DFT results

At the PBEsol+DMFT level, V2Pt in I4/mmm shows a Sommerfeld constant of 12.633 mJ/(mol K²).
At the r²SCAN+U level, KCr(C2O4)2·2H2O in C2/m shows an entropy of lattice vibrations at 50 K of 36 J/(mol K), an entropy of lattice vibrations at 100 K of 100 J/(mol K), an entropy of lattice vibrations at 200 K of 214 J/(mol K), an entropy of lattice vibrations at 298 K of 310 J/(mol K), an entropy of lattice vibrations at 600 K of 536 J/(mol K) and an entropy of lattice vibrations at 1000 K of 740 J/(mol K).
At the r2SCAN level, Ta2Ni9Zn in P4/mmm shows an E_hull of 8 meV per atom, an atomization energy per atom of 5.22 eV/atom, a DOS at the Fermi level of 0.10 per eV per atom, a bare Sommerfeld coefficient of 3.0 mJ/(mol K²), a ρ_calc of 11.34 g/cc and a formation energy with SOC of -0.289 eV/atom.
At the r²SCAN, harmonic, at constant volume level, SrCa2Mg in P4mm shows an isochoric heat capacity at 298 K from r2SCAN harmonic lattice dynamics of 97.2 J/(mol K).
According to PBEsol+DMFT, Pd3C in R-3c has a Sommerfeld constant of 3.536 mJ/(mol K²).
According to r2SCAN, Cd3O2S in Cc has a constant-volume heat capacity at 50 K of 45.6 J/(mol K), a constant-volume heat capacity at 100 K of 77.4 J/(mol K), a constant-volume heat capacity at 200 K of 115.8 J/(mol K), a constant-volume heat capacity at 298 K of 131.4 J/(mol K), a constant-volume heat capacity at 600 K of 144.6 J/(mol K) and a constant-volume heat capacity at 1000 K of 147.6 J/(mol K).
According to r2SCAN, Ti6NbGa5 in Immm has an E_hull of 61 meV per atom, an atomization energy per atom of 4.51 eV/atom, a DOS at the Fermi level of 0.66 per eV per atom, a bare Sommerfeld coefficient of 18.7 mJ/(mol K²) and a ρ_calc of 6.36 g/cc.
At the PBEsol+DMFT level, Rh3Ir5 in I-4m2 shows a Sommerfeld constant of 20.136 mJ/(mol K²).
According to Eliashberg theory (on r²SCAN's linear response, with PBEsol's spin-orbit correction), PtTe in R-3m has a linear specific heat coefficient γ_el (r2SCAN, incl. any SOC correction) of 3.03 mJ/(mol K²), a r2SCAN superconducting critical temperature from the anisotropic Eliashberg equations with any spin–orbit coupling (SOC) correction applied of 0.3 K, an electron-phonon interaction constant λ of 0.42, an isotropic Eliashberg T_c (r2SCAN, SOC-corrected where applicable) of 0.2 K, a clean-limit London penetration depth (r2SCAN, with any spin-orbit correction) of 43 nm and a r2SCAN superconducting coherence length in the clean limit, including any spin-orbit correction of 3083 nm. Experimentally, it has a Sommerfeld coefficient of 3 mJ/(mol K²) (from 0.63 to 2.3 K, from the heat capacity, on a single crystal).
At the r2SCAN level, Ba3Pd4In2 in C2/m shows an E_hull of 12 meV per atom, an atomization energy per atom of 3.70 eV/atom, a DOS at the Fermi level of 0.47 per eV per atom, a bare Sommerfeld coefficient of 9.90 mJ/(mol K²) and a ρ_calc of 7.19 g/cc.
According to r2SCAN, CaCu9Sn4 in I4/mcm has an E_hull of 0.0 meV per atom, an atomization energy per atom of 3.70 eV/atom, a DOS at the Fermi level of 0.19 per eV per atom, a bare Sommerfeld coefficient of 6.3 mJ/(mol K²), a ρ_calc of 7.95 g/cc and a formation energy with SOC of -0.119 eV/atom.
At the r2SCAN level, Ba3Pt2O9 in R-3c shows an E_hull of 68 meV per atom, an atomization energy per atom of 4.70 eV/atom, a DOS at the Fermi level of 0.29 per eV per atom, a bare Sommerfeld coefficient of 9.7 mJ/(mol K²), a ρ_calc of 7.76 g/cc and a formation energy with SOC of -1.640 eV/atom.
At the r2SCAN level, CaAg7F12 in Immm shows an E_hull of 63 meV per atom, an atomization energy per atom of 3.28 eV/atom, a DOS at the Fermi level of 0.19 per eV per atom, a bare Sommerfeld coefficient of 8.8 mJ/(mol K²) and a ρ_calc of 5.57 g/cc.
According to r²SCAN+rVV10, Ba2AgP in R-3m has an entropy of lattice vibrations at 50 K of 44.8 J/(mol K), an entropy of lattice vibrations at 100 K of 94.0 J/(mol K), an entropy of lattice vibrations at 200 K of 156.0 J/(mol K), an entropy of lattice vibrations at 298 K of 194.4 J/(mol K), an entropy of lattice vibrations at 600 K of 263.2 J/(mol K) and an entropy of lattice vibrations at 1000 K of 314.0 J/(mol K).
According to r2SCAN, NiRhZn in P-3m1 has an E_hull of 72 meV per atom, an atomization energy per atom of 4.07 eV/atom, a DOS at the Fermi level of 0.41 per eV per atom, a bare Sommerfeld coefficient of 2.88 mJ/(mol K²) and a ρ_calc of 10.04 g/cc.
At the r²SCAN+rVV10 level, Y8Bi3SbTe4 in R-3m shows an E_hull of 6 meV per atom, an atomization energy per atom of 4.86 eV/atom, a DOS at the Fermi level of 0.39 per eV per atom, a bare Sommerfeld coefficient of 14.7 mJ/(mol K²), a ρ_calc of 6.85 g/cc and a formation energy with SOC of -1.392 eV/atom.
At the r2SCAN level, Sr2Ti4O9F2 in C2/m shows an entropy of lattice vibrations at 50 K of 22 J/(mol K), an entropy of lattice vibrations at 100 K of 87 J/(mol K), an entropy of lattice vibrations at 200 K of 226 J/(mol K), an entropy of lattice vibrations at 298 K of 347 J/(mol K), an entropy of lattice vibrations at 600 K of 602 J/(mol K) and an entropy of lattice vibrations at 1000 K of 809 J/(mol K).
According to r2SCAN, Y2Ir3Si5 in Ibam has an E_hull of 0.0 meV per atom, an atomization energy per atom of 6.34 eV/atom, a DOS at the Fermi level of 0.33 per eV per atom, a bare Sommerfeld coefficient of 7.7 mJ/(mol K²), a ρ_calc of 9.00 g/cc and a formation energy with SOC of -1.039 eV/atom.
According to r2SCAN, Zr7Ir3 in P6_3mc has an E_hull of 28 meV per atom, an atomization energy per atom of 6.78 eV/atom, a DOS at the Fermi level of 0.85 per eV per atom, a bare Sommerfeld coefficient of 19.9 mJ/(mol K²), a ρ_calc of 9.52 g/cc and a formation energy with SOC of -0.662 eV/atom.
At the r2SCAN level, titanium aluminide (TiAl) in P-6m2 shows a lowest ω_opt(Γ) (< 0 if imaginary) of 187.8 cm⁻¹, an α_V/3 (300 K) of 9.533 ×10⁻⁶ K⁻¹, a basal-plane linear expansion coefficient α_⊥ at 300 K of 13.42 ×10⁻⁶ K⁻¹, a linear thermal expansivity along c at 300 K of 1.756 ×10⁻⁶ K⁻¹, a Grüneisen constant γ at 300 K of 1.372 and an isobaric heat capacity C_p at T = 300 K of 47.26 J/(mol K). When TiAl (L1_0, P4/mmm) is measured, the linear thermal expansion coefficient is 11 10⁻⁶/K. When TiAl (P4/mmm) is measured, the linear thermal expansion coefficient is 11 10⁻⁶/K (296 to 1273 K) and the heat capacity is 48.6 J/(mol K). When TiAl (γ, P4/mmm) is measured, the linear thermal expansion coefficient is 11 10⁻⁶/K (polycrystal, 300 K).
At the r²SCAN+rVV10 level, Ba2GaSbO in P2_1/m shows an entropy of lattice vibrations at 50 K of 33.5 J/(mol K), an entropy of lattice vibrations at 100 K of 85.0 J/(mol K), an entropy of lattice vibrations at 200 K of 155.0 J/(mol K), an entropy of lattice vibrations at 298 K of 200.5 J/(mol K), an entropy of lattice vibrations at 600 K of 285.0 J/(mol K) and an entropy of lattice vibrations at 1000 K of 348.0 J/(mol K).
At the PET-OMAD-S (machine-learned potential) level, Ga2PN in Cm shows an α_V/3 (300 K) of 5.243 ×10⁻⁶ K⁻¹, a Grüneisen constant γ at 300 K of 0.790, an isobaric heat capacity C_p at T = 300 K of 82.48 J/(mol K) and a standard entropy at 298.15 K of 91.48 J/(mol K).
According to r2SCAN, Y7Fe2Te2 in Imm2 has an E_hull of 54 meV per atom, an atomization energy per atom of 4.41 eV/atom, a DOS at the Fermi level of 0.34 per eV per atom, a bare Sommerfeld coefficient of 8.7 mJ/(mol K²), a ρ_calc of 5.47 g/cc and a formation energy with SOC of -0.528 eV/atom.
At the r2SCAN level, Li16Ta2ON8 in R-3 shows an entropy of lattice vibrations at 50 K of 11 J/(mol K), an entropy of lattice vibrations at 100 K of 59 J/(mol K), an entropy of lattice vibrations at 200 K of 216 J/(mol K), an entropy of lattice vibrations at 298 K of 381 J/(mol K), an entropy of lattice vibrations at 600 K of 770 J/(mol K) and an entropy of lattice vibrations at 1000 K of 1094 J/(mol K).
At the r²SCAN+rVV10 level, amorphous Ta47Bi19Hf18Ti16 oxide (remark: a learned potential made the glass) shows a vibrational contribution to the entropy at 300 K of 2.57 k_B per atom and a zero-point energy (ZPE) of 67.9 meV per atom.
According to r2SCAN, Ni4RuGa5 in P4/mmm has an E_hull of 45 meV per atom, an atomization energy per atom of 4.27 eV/atom, a DOS at the Fermi level of 0.44 per eV per atom, a bare Sommerfeld coefficient of 10.4 mJ/(mol K²) and a ρ_calc of 9.26 g/cc.
According to PBEsol+DMFT, CuNi2Se4 in C2/m has a Sommerfeld constant of 11.249 mJ/(mol K²).
According to r2SCAN, PdAu2Zn6 in Immm has an E_hull of 72 meV per atom, an atomization energy per atom of 2.41 eV/atom, a DOS at the Fermi level of 0.30 per eV per atom, a bare Sommerfeld coefficient of 6.30 mJ/(mol K²), a ρ_calc of 10.17 g/cc and a formation energy with SOC of -0.220 eV/atom.
According to r²SCAN+rVV10, Ba3Y3MgSe8 in R-3m has an E_hull of 77 meV per atom, an atomization energy per atom of 5.00 eV/atom, a DOS at the Fermi level of 0.21 per eV per atom, a bare Sommerfeld coefficient of 7.5 mJ/(mol K²) and a ρ_calc of 4.95 g/cc.
According to r²SCAN+rVV10, Ba3Pt2Sb3 in Cmcm has an E_hull of 61 meV per atom, an atomization energy per atom of 4.47 eV/atom, a DOS at the Fermi level of 0.40 per eV per atom, a bare Sommerfeld coefficient of 7.60 mJ/(mol K²), a ρ_calc of 8.08 g/cc and a formation energy with SOC of -1.038 eV/atom.
At the r²SCAN+U level, Fe(PO4)F in C2/c shows an E_hull of 144 meV per atom, a DOS at the Fermi level of 0.25 per eV per atom, a bare Sommerfeld coefficient of 4.20 mJ/(mol K²) and a ρ_calc of 3.31 g/cc.
At the r2SCAN level, La2Mo2Si2C in C2/m shows an E_hull of 0.0 meV per atom, an atomization energy per atom of 5.71 eV/atom, a DOS at the Fermi level of 0.22 per eV per atom, a bare Sommerfeld coefficient of 3.57 mJ/(mol K²) and a ρ_calc of 6.53 g/cc.